Calculated properties

GW (G₀W₀@r²SCAN) gives magnesium thioaluminate (I4̄, tetragonal) (start: r²SCAN) a theoretical band gap of 5.35 eV. Experiment gives MgAl2S4 (Pnma) an optical gap of 4.33 eV (at 13 K, by optical absorption, on a single crystal). r2SCAN meta-GGA gives As₆Ge₆Na (C2/m, monoclinic) a theoretical band gap of 0.00 eV. an optimally tuned hybrid with spin-orbit coupling predicts that Cu₃K₃SSe₂ (Cmcm, orthorhombic) has a theoretical band gap of 2.32 eV. HSE06 hybrid DFT gives ordered ZrI₁.₅Br₀.₅ (Cm, monoclinic) a theoretical band gap of 0.68 eV. HSEsol gives pyrite-type MgSe₂ a theoretical band gap of 2.62 eV. HSE06 hybrid DFT gives BrFISr (C2/m, monoclinic) a theoretical band gap of 2.63 eV. PBE+D3(BJ) predicts that wurtzite BP (P63mc) (at 8 GPa) has a theoretical band gap of 0.74 eV. When BP (zincblende, F-43m) at ambient pressure is measured, the band gap is 2.1 eV (300 K). HSE06@PBE predicts that KPZn (P6̄m2, hexagonal) (constrained to the KZnAs lattice) has a theoretical band gap of 1.41 eV. WC+SOC gives cubic Laves phase Mo₂Zr (P = 5 GPa) a theoretical band gap of 0.00 eV. Experimentally, Mo2Zr (Laves, Fd-3m) at ambient pressure has a band gap of 0 eV (a metal, no gap). DFT (PBE) gives gadolinium orthochromite (Pnma, orthorhombic) a theoretical band gap of 1.45 eV. In experiments on it, the band gap is 3.21 eV (powder, UV-Vis diffuse reflectance). r2SCAN meta-GGA gives ordered Ba₀.₅Sr₀.₅GeO₃ (C2/c, monoclinic) a theoretical band gap of 3.97 eV. GLLB-SC gives B1 magnesium monoxide (biaxial ε_∥ = -1.5%, (001) plane) a theoretical band gap of 8.40 eV. Measurements on unstrained MgO (Fm-3m) find a band gap of 7.77 eV. r²SCAN+rVV10 gives B2Se3Cl3 (P6/m) a theoretical band gap of 1.75 eV. DFT (PBE) predicts that HgNa₂S₂ (I4/mmm, tetragonal) has a theoretical band gap of 1.58 eV. HSE06 hybrid DFT gives In7Te10 (R32) a theoretical band gap of 1.72 eV. DFT (PBE) predicts that infinite-layer CaCuO₂ (-4.5% (100) biaxial strain, out-of-plane dimension fixed) has a theoretical band gap of 0.00 eV. In experiments on unstrained CaCuO2 (P4/mmm), the band gap is 1.5 eV.